{"formula": "HfZrSe4", "sg": "#12", "case": "nanosheet, 2 layers", "xc": "PET-MAD-S 1.6+D3(BJ) (machine-learned potential)", "cleavage energy Ecl [J m-2]": 0.3}
{"formula": "PbICl", "sg": "#129", "xc": "r2SCAN+rVV10", "density ρ [g/cm^3]": 6.74, "formation energy ΔEcp relative to the most competing phases [meV/atom]": 15, "E_coh [eV per atom]": 3.05}
{"formula": "YRu2Ge2", "sg": "#139", "experimental value": "volume 17.56 Å³/atom (diffraction)", "xc": "r2SCAN", "cell volume per atom [Å3/atom]": 18}
{"formula": "B6P2O11", "sg": "#5", "xc": "PBE", "net magnetic moment μ [μ_B/atom]": 0.0}